Computed values

Calculations on the (001) surface of Zr2TaGe6 [C222] (13.9 Å film) with r²SCAN+rVV10 yield a work function φ of 3.71 eV.
With PBEsol, we obtain for a (010)-oriented RhNiCu₂ surface [C2/m] (5.1 Å slab) a surface energy per unit area of 2.40 J m-2.
With r²SCAN, we obtain for Rb₂UO₄ [I4/mmm] a Rb-projected ⟨ωph⟩ of 86 1/cm, a U-projected ⟨ωph⟩ of 165 1/cm and an O-projected ⟨ωph⟩ of 336 1/cm.
Calculations on Ge substituting for Bi (next to 8 Bi and 4 Sr) in SrCaBi6 [P4/mmm] (1 in 24) with r²SCAN (remark: doubtful) yield an energy of substitution of 0.49 eV.
With r²SCAN, we obtain for La₂RhSn₂ [C2/m] an ε2^inter(3 eV) of 12 and an ε2^inter(5 eV) of 8.2.
When Ca2CuO3 (Immm) at ambient pressure is measured, the volume is 12.56 Å³/atom (diffraction). Calculations on Ca₂CuO₃ [Immm] (pressurized to 10 GPa) with MACE-MPA-0 (machine-learned potential) yield an atomic volume of 12.0 Å3/atom.
Calculations on Hf₂GeN₄ [I-42d] (uniaxial [001] strain of +2.4%) with PBEsol yield a computed smallest valence-to-conduction band gap at the same k-point of 1.604 eV.
Calculations on K₃Cr₂P₃S₁₂ [P2₁/c] with PBE (remark: it relaxed far from the starting structure) yield a unit-cell parameter a of 10.049 Å, a unit cell dimension b of 12.851 Å, a length of lattice vector c of 19.589 Å and a unit cell parameter beta of 113.55 deg.
With r²SCAN with HSE06 band edges, we obtain for S incorporated on the P sublattice (SP) in CdP₂ [I4₁22] (in the growth environment that most promotes this defect) a defect formation energy at the valence band maximum (q = +1) of 0.52 eV, a defect formation energy at the valence band maximum (q = 0) of 1.86 eV and a defect formation energy at the valence band maximum (q = -1) of 3.60 eV.
Experimentally, unstrained ZnSe (P63mc) has a volume of 22.39 Å³/atom (diffraction). With PET-MAD-S 1.6+D3(BJ) (machine-learned potential), we obtain for 2H-ZnSe (uniaxial [1-100] strain of -1.5%) an atomic volume of 22.2 Å3/atom.
With r²SCAN, we obtain for HfIrPt2 [P4/mmm] an absorption cross section per particle volume (C_abs/V) for a small sphere immersed in water, 400 to 700 nm of 7.4 μm²/μm³ and an absorption cross section per particle volume (C_abs/V) for a small sphere immersed in water, 700 to 1350 nm of 4.1 μm²/μm³.
Calculations on LuRu3O9 [P21/m] with r²SCAN yield a magnetic ordering temperature in the mean-field approximation of 627 K and a TCW of -586 K.
Calculations on Hg₃Cu₇ [C2/m] (uniaxial [001] strain of +3%) with r²SCAN yield a unit-cell parameter a of 13.98 Å, a unit cell dimension b of 3.864 Å, a length of lattice vector c of 5.565 Å, a ρ of 12.00 g/cm³, an average nearest-neighbor distance of 2.621 Å and a distance from mercury to the closest atom in its first coordination shell of 2.643 Å.
With r²SCAN, we obtain for MAX-phase Mo₂GaC a modulus of the gallium nuclear quadrupole coupling e²Qq/h of 50.8 MHz, a highest ν_NQR(Ga) of 25.4 MHz, an EFG tensor eigenvalue Vzz for C of 0.11 ×10²¹ V/m² and a (Vxx − Vyy)/Vzz at the C site of 0.00.
With r²SCAN, we obtain for SrPdSn₂ [R-3m] a DOS(EF) of 0.30 per eV per atom.
With r²SCAN+rVV10, we obtain for Pm-3m ScAl3(111) on P63/mmc AgCoO2(0001) (remark: this method failed a lab check: work of separation) an interfacial work of separation of 2.31 J m-2.
With r²SCAN, we obtain for Sr₂Cu₄GaSi₃ [P-4m2] an ε2^inter(3 eV) of 7.0 and an ε2^inter(5 eV) of 7.7.
With r²SCAN, we obtain for YAu₆In₂ [C2/m] a reflectivity at 450 nm of 61 %, a reflectivity at 550 nm of 67 %, a reflectivity at 633 nm of 71 % and a reflectivity at 650 nm of 72 %.
Calculations on LaCoSi₃ [I4mm] with r²SCAN yield a λe-ph of 0.39, a proportion of the total e-ph coupling strength λ carried by the three lowest-lying branches of 17 %, a superconducting critical temperature Tc of 0.40 K, an anisotropic Tc of 0.60 K, a McMillan Tc of 0.46 K and a superconducting transition temperature from the Allen–Dynes formula of 0.47 K.
Calculations on CdI2-type HfTe₂ with r²SCAN+D3(BJ) yield a lowest zone-center optical phonon frequency (negative if imaginary) of 94.16 1/cm.
Calculations on Te vacancy in Zn2TeSe [I-42d] (in the growth that favours it most) with r²SCAN+rVV10 with HSE06 band edges yield a defect formation energy at the valence band maximum (q = +2) of 0.34 eV, a defect formation energy at the valence band maximum (q = +1) of 1.80 eV, a defect formation energy at the valence band maximum (q = 0) of 2.34 eV, a defect formation energy at the valence band maximum (q = -1) of 4.25 eV and a defect formation energy at the valence band maximum (q = -2) of 5.72 eV.
Calculations on MgGeSe2 [P-3m1] with r²SCAN yield a hole effective mass in the ab plane of 0.91 mₑ and a hole effective mass along the c axis of 0.42 mₑ.
Calculations on FeGa4Al [I4/mcm] with r²SCAN yield a mean Bader effective charge QB of Fe of -1.07 e, a mean Bader effective charge QB of Ga of -0.11 e and a mean Bader effective charge QB of Al of 1.53 e.
Calculations on a (111)-oriented double perovskite Ba₂MnMoO₆ surface [Fm-3m] (terminated by a half layer of Mn, with BaO₃ beneath) with r²SCAN+U yield a change in distance of the outermost Mn atoms from the slab midplane on relaxation of -0.42 Å.